r2SCAN+U+rVV10 gives triclinic Cu(C₂SO₄F₃)₂·4H₂O (space group P1̄) a site moments (Cu) of 0.75 μB. hybrid DFT (HSE06) predicts that a Cl substitutional on O in monoclinic Ti₃O₃N₂ (space group Cm) (Wyckoff position 2a (0.91, 0, 0.56)) has a transition level above valence band (+1/0) of 2.96 eV and a transition level below conduction band (+1/0) of 0.01 eV. DFT (r2SCAN) predicts that cubic SnAu₂Ca (space group Fm3̄m) has a wavelength (dip in reflectance) of 530 nm and a reflectance (dip in reflectance) of 68 %. vdW-DF3-opt1 gives a thin (112̄0)-oriented layer of InNbS₂ (around 8 angstroms thick, outermost niobium swapped out for tantalum) a work function of 4.32 eV. r2SCAN+rVV10 predicts that monoclinic platinum monocarbide (space group P2₁/m) has a formation energy of 0.09 eV per atom. hybrid DFT (HSE06) predicts that Ta2Te2Se (space group C2/m) has a calculated band gap of 0.00 eV. DFT-LDA gives 10H-carborundum (space group P3m1) (-1% [0001] uniaxial strain) a volume of 10.1 Å³ per atom. Experimentally, unstrained SiC (P3m1) has a volume of 10.34 Å³/atom (diffraction). DFT (r2SCAN) predicts that BaMg3Sn2 (space group C2/m) has a resistivity times mean free path along worst axis of 78.7 ×10⁻¹⁶ Ω m². mBJ predicts that rock salt zinc monoxide (space group Fm3̄m) (+1.5% [001] uniaxial strain) has a calculated band gap of 2.74 eV. Experimentally, unstrained ZnO (wurtzite, P63mc) has a band gap of 3.37 eV (bulk). r2SCAN+rVV10 predicts that tetragonal Bi₂MgCaK₂ (space group P4̄m2) has a field gradient Vzz (Bi) of -41.9 ×10²¹ V/m², a field gradient's asymmetry (Bi) of 0.57, a quadrupole coupling size (Bi) of 427 MHz and a highest NQR line (Bi) of 69.3 MHz. DFT (r2SCAN) gives cubic In₆Cd₄Sb₁₂Te (space group I4̄3m) a volume of 38.6 Å³ per atom. DFT (r2SCAN) gives tetragonal PdHf₂Sb₃ (101) (space group P4̄m2) (Sb-terminated, with Sb and Hf beneath) a work function of 4.72 eV. r2SCAN+DMFT at 600 K with a fixed double counting, paramagnetic predicts that trigonal Ga₃Fe₂Mn₄ (space group P3̄m1) has a paramagnet's gap by DMFT of 0.0 eV, a largest instantaneous local moment along one axis by DMFT of 3.24 μB and a paramagnet's largest lasting local moment along one axis by DMFT of 2.90 μB. PET-MAD-S 1.6+D3(BJ) (machine-learned potential) predicts that HgMg5S4Te2 (space group R3) (remark: without LO-TO splitting) has a highest zone-center phonon of 361 cm⁻¹. DFT (r2SCAN) gives hexagonal CoSc₆As₂ (space group P6̄2m) a site moments (Co) of 0.93 μB. DFT (r2SCAN) gives Ti3O2 (space group R-3c) a formation energy of -2.26 eV per atom. DFT (PBEsol) predicts that tetragonal FeRh₂Sb (space group I4/mmm) has a density of states within about 0.2 eV of the Fermi level of 0.810 states/eV per atom, a mean Fermi velocity of 3.000 10⁵ m/s, a spin polarisation near the Fermi level of -55.76 % and a largest spin moment on one atom of 2.871 μB. r2SCAN+rVV10 predicts that tetragonal Ga₄HgSb₄Te (space group I4̄) has a magnetic moment of 0.00 μB per atom. DFT (r2SCAN) predicts that trigonal Sc₃YC₂Te₂ (space group P3m1) has a width of hyperbolic range of 0.15 eV and a mean interband ε2 from 800 to 2500 nm of 6.4. DFT (r2SCAN) predicts that monoclinic Pd₄TiZrHfAs₄ (space group Pm) has a shear modulus of 53.7 GPa, a Young's modulus of 142 GPa, a Poisson ratio of 0.33, a density of 8.91 g/cm³, a hydrostatic bulk modulus of 134 GPa and a universal anisotropy index of 0.24. r2SCAN+rVV10 gives melt-quenched amorphous ITZO (In:Zn:Sn = 70:20:10) (remark: a learned potential made the glass) a Cahill-Pohl minimum thermal conductivity at 300 K of 0.89 W/(m K), a Cahill-Pohl minimum thermal conductivity at high temperature of 1.0 W/(m K), a longitudinal speed of sound of 5.00 km/s and a transverse speed of sound of 2.48 km/s. DFT (r2SCAN) gives hexagonal PdLaGe (space group P6₃/mmc) a volume of 23.1 Å³ per atom. r2SCAN+rVV10 gives P63/mmc NiSb(10-11) on P63/mmc WS2(0001) a shortest distance across of 2.13 Å and an interface dipole of -0.23 eV. DFT (r2SCAN) predicts that SmCr2Si2 (space group P4/mmm) has a bulk modulus of 102 GPa. hybrid DFT (HSE06) gives tetragonal AlScAgLiSe₄ (space group I4̄) a formation energy of -1.20 eV per atom. DFT (r2SCAN) gives orthorhombic LaCa₂Si₄ (space group Immm) a states at the Fermi level of 0.41 per eV per atom. r2SCAN with HSE06 band edges gives an As self-interstitial in triclinic Ag₂VO₆As (space group P1̄) (growth conditions giving the lowest defect formation energy) (remark: further charges may be stable) a formation energy with Fermi level at valence band top (charge +3) of -2.25 eV, a formation energy with Fermi level at valence band top (charge +1) of 0.60 eV, a formation energy with Fermi level at valence band top (charge 0) of 3.14 eV and a formation energy with Fermi level at valence band top (charge -1) of 5.26 eV. PBEsol+DMFT gives CaCdCu4O6 (space group Pmm2) a largest lasting moment of a d shell in the paramagnet of 0.833 μB and a largest instantaneous moment of a d shell of 0.935 μB. r2SCAN+U gives cubic Np₃PbCs₄O₁₂ (space group Im3̄m) an electrons per atom (filled shells, Cs 5p) of 5.9, a band centre from the valence band top (filled shells, Cs 5p) of -6.20 eV, an electrons per atom (filled shells, Pb 6s) of 1.8, a band centre from the valence band top (filled shells, Pb 6s) of -5.85 eV, an electrons per atom (filled shells, Pb 6p) of 0.9 and a band centre from the valence band top (filled shells, Pb 6p) of -3.55 eV. DFT (r2SCAN) predicts that tetragonal NiPtCo₂N (space group P4/mmm) (under an applied pressure of 10 GPa) has a calculated band gap of 0.00 eV. r2SCAN+rVV10 predicts that melt-quenched amorphous Pb₁₈.₃O₅₇.₅Bi₁₂.₂Al₆.₁Si₅.₉ (remark: a learned potential made the glass; this method failed its lab check; its conductivities tend to be low) has a Allen-Feldman thermal conductivity (600 K) of 0.439 W/(m K). DFT (r2SCAN) predicts that trigonal MnHfSb₂ (space group P3̄m1) has a quadrupole coupling size (Mn) of 24.1 MHz, a highest NQR line (Mn) of 7.24 MHz, a field gradient Vzz (Sb) of 2.71 ×10²¹ V/m², a field gradient's asymmetry (Sb) of 0.00, a quadrupole coupling size (Sb) of 35.6 MHz and a highest NQR line (Sb) of 10.7 MHz.